{"formula": "C24H34N2O2Si2", "sg": "P-1, #2", "xc": "r2SCAN+rVV10", "incompressibility [GPa]": 11}
{"formula": "antiperovskite Sr3SnO", "xc": "HSE06 + spin-orbit coupling", "σ/τ at zero doping and T = 300 K [×10¹⁸ per Ω m s]": 0.90, "σ/τ at zero doping and T = 600 K [×10¹⁸ per Ω m s]": 2.2, "σ/τ at zero doping and T = 900 K [×10¹⁸ per Ω m s]": 4.0}
{"formula": "La2Cu2Au", "sg": "C2/m, #12", "xc": "r2SCAN", "unscreened Drude plasma energy [eV]": 3.17, "smallest principal Drude plasma energy ħω_p [eV]": 2.69, "lowest plasmon energy [eV]": 11.39, "localised surface plasmon Q factor (−ε1/ε2) for 633 nm light": 0.79, "absorptance averaged over the solar spectrum in the opaque limit [%]": 36, "visible transmittance T_vis at a film thickness of 10 nm [%]": 40}
{"formula": "LuNi5", "sg": "P6/mmm, #191", "expt.": "volume 13.39 Å³/atom (diffraction)", "xc": "r2SCAN", "volume [Å3/atom]": 13}
{"formula": "MnZn2Al", "sg": "P4/mmm, #123", "xc": "r2SCAN", "single-crystal elastic constant C11 [GPa]": 164, "single-crystal elastic constant C12 [GPa]": 74.7, "single-crystal elastic constant C13 [GPa]": 71.4, "single-crystal elastic constant C33 [GPa]": 173, "single-crystal elastic constant C44 [GPa]": 82.5, "single-crystal elastic constant C66 [GPa]": 84.8}
{"formula": "GeSi7", "sg": "P-43m, #215", "case": "neutral vacant silicon site (Va_Si), site 4e at 0.25 0.25 0.25, Si-rich", "xc": "r2SCAN", "unrelaxed defect formation energy [eV]": 3.95, "change in total magnetic moment [Bohr magnetons]": 0.0}
{"formula": "ThCr2Si2-type BaPd2As2", "sg": "I4/mmm, #139", "xc": "the RPA on formation and cohesion (on r2SCAN's orbitals)", "E_coh (RPA) [eV atom⁻¹]": 3.72}
{"formula": "LaPt2GeSi", "sg": "P4/nmm, #129", "xc": "r2SCAN", "remark": "metallic, and in good metals electrons carry most of the heat", "Pugh's ductility index (B/G)": 3.08, "longitudinal wave velocity [km s⁻¹]": 4.33, "shear-wave speed cs [km s⁻¹]": 2.06, "average sound velocity [km s⁻¹]": 2.32, "θD [K]": 259, "amorphous limit of the lattice thermal conductivity [W/m-K]": 0.66}